Simulation summary

Q: What does r2SCAN give for monoclinic Ga3 La3 Rh1 (#12)?
A: The field gradient Vzz (Rh) is 9.67 ×10²¹ V/m² and the field gradient's asymmetry (Rh) is 0.39.

Q: What does PET-OMAD-S (machine-learned potential) give for a neutral As vacancy (9-fold site) in triclinic As4 Ni3 Pd1 Ti1 Zr2 (#1) (33-atom cell, from the pure elements)?
A: The defect formation energy is 2.98 eV.

Q: What does r2SCAN give for monoclinic Ba2 Br1 N2 (#15)?
A: The lowest optical phonon at the zone centre (negative if imaginary) is 57.88 cm⁻¹.

Task: estimate the r2SCAN + SOC result for tetragonal As4 Cr1 La2 Pd3 (#115).
Answer: orbital moments (spins along c, La) -0.003 μB

Task: estimate the rVV10 result for a 2D slab of trigonal F1 Ga1 S1 (#156) (1 layer).
Answer: cleavage energy 0.52 J/m2

Q: What does r2SCAN give for tetragonal As1 Sc1 Se1 (#139)?
A: The plasma frequency is 4.57 eV, the rms Fermi velocity is 11.7 ×10⁵ m/s, the resistivity times mean free path is 31.8 ×10⁻¹⁶ Ω m², the lowest plasma frequency is 0.62 eV, the highest plasma frequency is 5.58 eV and the resistivity times mean free path along best axis is 21.5 ×10⁻¹⁶ Ω m².

Task: estimate the MACE-MPA-0 (machine-learned potential) result for Ti4GaGe (P4/mmm).
Answer: energy of formation -0.42 eV/atom

Q: What does r2SCAN give for the (110) surface of CuGe2As3 (Cc) (ending in As over Ge and As and, on the other side, ending in Cu over As)?
A: The mean surface energy is 0.80 J/m² and the mean tensile surface stress averaged over directions is 0.7 N/m.

Q: What does r2SCAN+rVV10 give for TlMgIn2Br5 (Cmc21)?
A: The energy of formation is -1.04 eV/atom.

Task: estimate the r2SCAN result for orthorhombic Mg1 Pd1 Zn1 (#74).
Answer: resistivity times mean free path along worst axis 26.8 ×10⁻¹⁶ Ω m²

Q: What does r2SCAN give for orthorhombic Ga1 Y2 Zn3 (#25)?
A: The states at the Fermi level per eV per atom of its element (Y 4d) is 1.15, the states at the Fermi level per eV per atom of its element (Zn 3d) is 0.016, the states at the Fermi level per eV per atom of its element (Ga 4s) is 0.013 and the states at the Fermi level per eV per atom of its element (Ga 4p) is 0.33.

Task: estimate the r2SCAN+rVV10 with HSE06 band edges result for Mg vacancy in MgGeSb2 (I-42d) (in the growth that favours it most) (remark: further charges may be stable).
Answer: formation energy with Fermi level at valence band top (charge 0) 1.48 eV, formation energy with Fermi level at valence band top (charge -1) 1.73 eV and formation energy with Fermi level at valence band top (charge -2) 1.91 eV

Task: estimate the HSE06 result for monoclinic Mn1 Se4 Tl2 U1 (#10).
Answer: calculated band gap 1.11 eV

Q: What does r2SCAN give for a neutral Mo vacancy in orthorhombic Mg3 Mo1 N4 (#31) (Mo-rich)?
A: The change of net moment is 0.0 μB.

Task: estimate the r2SCAN+rVV10 result for a (100) slab of cubic Cs₃Sb (terminated by half a plane of Cs, with CsSb beneath, from the bulk band edges) (remark: The ionisation energy lies outside the usual range, so it may be wrong).
Answer: surface electron affinity 0.26 eV
Measurements on Cs3Sb (DO3, Fm-3m) find a surface electron affinity of 0.45 eV (film, approximate, p-type photocathode layer with excess Sb, optical absorption and photoemission).

Task: estimate the r2SCAN+U+rVV10 result for tetragonal Cl6 Cr1 K2 Mn1 (#87).
Answer: energy above hull 19 meV/atom and density 2.72 g/cm³

Q: What does HSE06 give for a-Se₀.₃₉₅As₀.₂Te₀.₁₉₅Ge₀.₁₂Si₀.₀₉ (remark: a learned potential made the glass)?
A: The calculated gap without tail states is 1.932 eV.

Q: What does vdW-DF-C09 give for a 2D slab of Pd1 Pt1 Se1 Te3?
A: The density of states within about 0.4 eV of the Fermi level is 0.513 states/eV per atom.

Task: estimate the HSE06 result for trigonal Ca1 N2 Zn2 (#164).
Answer: calculated band gap 1.86 eV
In experiments on it, the band gap is 1.9 eV (crystalline Ca1 N2 Zn2, powder, 300 K, optical absorption).

Task: estimate the r2SCAN result for a (10-10) slab of trigonal Mg5 P4 Sr1 (#164) (terminated by half a plane of Mg₂P₂, with half a plane of Mg₂P₂ and SrMg beneath).
Answer: surface energy 0.89 J/m2

Task: estimate the r2SCAN result for a neutral Hg-on-Sn antisite defect in triclinic Cs2 Hg2 Sn1 Te4 (#2) (36-atom cell, from the pure elements) (remark: doubtful: it includes the strain energy of another functional's geometry).
Answer: defect formation energy 0.46 eV

Task: estimate the r2SCAN with HSE06 band edges result for a Ge-on-Zr antisite defect in triclinic Ca1 Ge1 O5 Zr1 (#2) (site 1a at 0 0 0) (remark: further charges may be stable).
Answer: emission width at 300 K (electron capture at charge +1) 0.73 eV

Task: estimate the r2SCAN result for Ta6FeAs2 (P-62m) (remark: The state that began with all its spins parallel has lost its moments, and lies 0.99 meV per spin above this order in r2SCAN, which is far less than parallel spins do in the model. So its spins don't follow the model, and none of these values can be relied on).
Answer: magnon bandwidth 104 meV

Q: What does the RPA on formation and cohesion (on r2SCAN's orbitals) give for tetragonal Co3 Ga2 (#123) (remark: from ferromagnetic hcp Co)?
A: The formation energy by the RPA is -0.164 eV per atom.

Task: estimate the r2SCAN result for orthorhombic Ca1 La1 Pt1 Si3 (#69).
Answer: states at the Fermi level 0.20 per eV per atom

Q: What does HSE06 with spin-orbit coupling give for rhombohedral Bi2 S3 (#166)?
A: The calculated band gap is 0.61 eV.
In experiments on Bi2 S3 (Pnma), the band gap is 1.3 eV (direct).

Q: What does WC give for tetragonal Au1 Ge1 In1 Se4 (#82)?
A: The elastic constant C33 is 50.30 GPa, the elastic constant C44 is 17.35 GPa, the Poisson's ratio (Hill average) is 0.323, the longitudinal speed of sound in a polycrystal is 3.043 km/s, the transverse speed of sound in a polycrystal is 1.556 km/s and the elastic Debye temperature is 176.0 K.

Task: estimate the r2SCAN result for monoclinic Co1 Ir2 Rh1 (#8).
Answer: resistivity times mean free path along worst axis 15.6 ×10⁻¹⁶ Ω m²

Task: estimate the HSE06 result for orthorhombic Ga1 Na1 Se2 (#33).
Answer: calculated band gap 2.92 eV

Q: What does HSE06 + SOC give for holes in rhombohedral In2 Mg3 Se6 (#146)?
A: The Seebeck coefficient at 600 K (doping 1e+18 per cm³) is 637 μV/K, the Seebeck coefficient at 600 K (doping 1e+19 per cm³) is 440 μV/K, the Seebeck coefficient at 600 K (doping 1e+20 per cm³) is 248 μV/K and the Seebeck coefficient at 600 K (doping 1e+21 per cm³) is 90 μV/K.

Task: estimate the HSE06 result for monoclinic B2 Ba1 Mg1 O5 (#14).
Answer: calculated least direct gap 6.46 eV and calculated band gap with spin-orbit coupling 6.46 eV

Task: estimate the HSE06 result for C10H10AgBF4N4S (P21212).
Answer: calculated least direct gap 4.02 eV and calculated band gap with spin-orbit coupling 3.94 eV